Task: estimate the r2SCAN+rVV10 result for rhombohedral Ba2PtSe (R-3m, No. 166).
Answer: rms displacement at 298 K (Ba, c) 0.110 Å, rms displacement at 298 K (Ba, perpendicular to c) 0.111 Å, rms displacement at 298 K (Pt, c) 0.120 Å, rms displacement at 298 K (Pt, perpendicular to c) 0.127 Å, rms displacement at 298 K (Se, c) 0.112 Å and rms displacement at 298 K (Se, perpendicular to c) 0.111 Å

In experiments on Bi2O5Te (Aem2), the band gap is 3.21 eV.
Q: What does r2SCAN+rVV10 give for smirnite (Bi2O5Te)?
A: The theoretical least direct gap is 2.48 eV.

Q: What does r2SCAN+rVV10 with HSE06 band edges give for tellurium-site cobalt (CoTe) in orthorhombic BaS3Te (Pnma, No. 62) (growth conditions giving the lowest defect formation energy)?
A: The formation energy with Fermi level in mid gap is 1.67 eV.

Q: What does r2SCAN meta-GGA give for Ac6PuO12 (R-3)?
A: The sizes of spin moments (with spin-orbit coupling, Pu) is 1.93 μB and the net spin moment (with spin-orbit coupling) is 1.87 μB per formula unit.

Q: What does r2SCAN meta-GGA give for orthorhombic Ca2N4NpSr (Imma, No. 74)?
A: The nearest neighbours (Np–N) is 1.99 Å, the nearest neighbours (Ca–N) is 2.48 Å and the nearest neighbours (Sr–N) is 2.56 Å.

Task: estimate the r2SCAN+rVV10 result for hexagonal BaSe6Ta3 (P63/mcm, No. 193).
Answer: resistivity times mean free path along worst axis 104 ×10⁻¹⁶ Ω m²

Q: What does GGA-PBEsol give for trigonal Cd3SSnTe3 (P3m1, No. 156) (ε_biax = +1.6% in the (11-20) plane)?
A: The volume is 33.4 Å³ per atom.

Task: estimate the r2SCAN+rVV10 result for a rhombohedral SnSb2Te4(0001)/rhombohedral NiTiO3(0001) junction.
Answer: work of separation 0.47 J/m², shortest distance across 2.93 Å and interface dipole -0.42 eV

Q: What does r2SCAN meta-GGA give for hexagonal Au3LiSn4 (P63mc, No. 186)?
A: The unscreened plasma energy of free electrons is 4.61 eV, the least unscreened plasma energy over polarisations is 3.48 eV, the lowest plasmon is 12.66 eV, the plasmonic quality −ε1/ε2 at 633 nm is 0.52, the sunlight absorbed by an opaque piece is 28 % and the daylight through a 10 nm film is 15 %.

Task: estimate the r2SCAN meta-GGA result for monoclinic calcium heptafluorotantalate (CaTaF7) (P21/m, No. 11).
Answer: rms displacement along one axis at 298 K (Ca) 0.106 Å, rms displacement along one axis at 298 K (Ta) 0.083 Å and rms displacement along one axis at 298 K (F) 0.124 Å

Q: What does r2SCAN+rVV10 give for tetragonal AlGaTe4Zn (I-4, No. 82)?
A: The highest phonon frequency is 334 cm-1, the highest longitudinal phonon frequency at gamma is 334 cm-1, the mean phonon frequency is 144 cm-1, the Debye temperature of the mean phonon frequency is 277 K, the widest phonon gap is 86 cm-1 and the zero point energy is 26.9 meV/atom.

Task: estimate the r2SCAN meta-GGA result for rhombohedral Cs2HgNa2Sb2 (R-3m, No. 166) (with the lattice vectors of Cs2Na2HgAs2) (remark: without LO-TO splitting).
Answer: highest zone-center phonon 222 cm⁻¹

Q: What does r2SCAN+D3(BJ) give for AgSe2O5 (C2/c)?
A: The volume is 15.0 Å³ per atom.

Q: What does r2SCAN meta-GGA give for Co2P-type FeMnP?
A: The rms displacement along one axis at 298 K (Mn) is 0.071 Å, the rms displacement along one axis at 298 K (Fe) is 0.057 Å and the rms displacement along one axis at 298 K (P) is 0.061 Å.

Q: What does r2SCAN meta-GGA give for the (100) surface of Co5In11 (P2/m) (remark: perhaps lowered by a distortion)?
A: The surface energy is 0.93 J/m².

Q: What does HSE06 hybrid DFT give for rhombohedral F12K6Sb (R-3, No. 148)?
A: The sizes of the largest moments within atomic spheres (F) is 0.17 μB.

Q: What does HSE06 hybrid DFT give for monoclinic AuHgKS2 (P2/c, No. 13)?
A: The theoretical band gap is 2.43 eV.

Q: What does r2SCAN meta-GGA give for half-Heusler YNiBi (F-43m)?
A: The band gap's slope at 300 K is -0.18 meV/K, the band gap's zero point shift is -21 meV, the band gap's shift at 300 K is -60 meV, the band gap's change from 0 to 300 K is -39 meV and the mean electronic permittivity is 19.60.

Task: estimate the r2SCAN+rVV10 result for a neutral tellurium vacancy (VTe) in trigonal AlGeTe3 (P-31m, No. 162).
Answer: change of the net moment by a vacancy 0.00 μB

Task: estimate the PBEsol+DMFT result for BaMn2PBi (I4mm) (remark: not the ground state).
Answer: theoretical band gap 0.00 eV

Task: estimate the r2SCAN meta-GGA result for Ca2NiCu3Sb4 (P-4m2).
Answer: resistivity times mean free path along worst axis 28.4 ×10⁻¹⁶ Ω m²

Q: What does HSE06 hybrid DFT give for Ba2AgAuAs2 (P-6m2)?
A: The volume is 27.7 Å³ per atom.

Task: estimate the r2SCAN+U result for BaMn2O3 (Immm) (at 600 K).
Answer: lattice thermal conductivity 2.5 W/(m K), isotopically pure lattice thermal conductivity 2.5 W/(m K), lattice thermal conductivity in 100 nm grains 2.0 W/(m K), lattice thermal diffusivity 0.88 mm²/s, isochoric heat capacity 2.81 MJ/(m³ K) and heat capacity weighted anharmonic linewidth percent of frequency 7.8

Q: What does r2SCAN meta-GGA give for orthorhombic Cs2KO5Pu (Immm, No. 71)?
A: The hole mass (along c) is 2.3 m_e, the hole mass (along b) is 4.7 m_e and the hole mass (along a) is 5.2 m_e.

Task: estimate the HSE06 hybrid DFT result for a neutral nickel vacancy (VNi) in tetragonal AlNiTi2 (I4/mmm, No. 139) (32-atom host supercell).
Answer: density of states within about 0.4 eV of the Fermi level 0.684 states/eV per atom

Q: What does HSE06+SOC give for the GaAsP (P fraction 0.0625)/Ge interface, (110) orientation, at the in-plane lattice constant of Ge?
A: The hole barrier from the first layer into the second is -0.603 eV, the theoretical first layer's gap is 1.350 eV and the theoretical second layer's gap is 0.716 eV.

Q: What does G0W0+BSE give for monoclinic As2BaGeO8 (C2/m, No. 12) (-3% (001) biaxial strain, out-of-plane dimension fixed)?
A: The refractive index at 589 nm with excitons is 1.814.

Task: estimate the r2SCAN+SOC result for tetragonal I5K2P (I4mm, No. 107).
Answer: valence spin splitting 200 meV, valence spin splitting coefficient α 1.1 eV Å, conduction spin splitting 8 meV and conduction spin splitting coefficient α 0.15 eV Å

Task: estimate the r2SCAN+rVV10 result for ML phosphorene/TiN(110) (remark: the sheet didn't stay whole).
Answer: unrelaxed work of separation 1.81 J/m², spacing 2.45 Å, work function of the contact 3.06 eV and change of vacuum level on adding the sheet 1.33 eV

Task: estimate the HSE06+D3(BJ) result for monoclinic As4O5 (P21/m, No. 11).
Answer: electron effective mass 0.58 electron masses

Task: estimate the r2SCAN meta-GGA result for CaCTeO5 (Pbca).
Answer: theoretical band gap 4.48 eV

Q: What does r2SCAN+rVV10 give for tetragonal HoRbSe4 (P4/nbm, No. 125)?
A: The electron mass (in the ab plane) is 0.35 m_e and the electron mass (along c) is 3.5 m_e.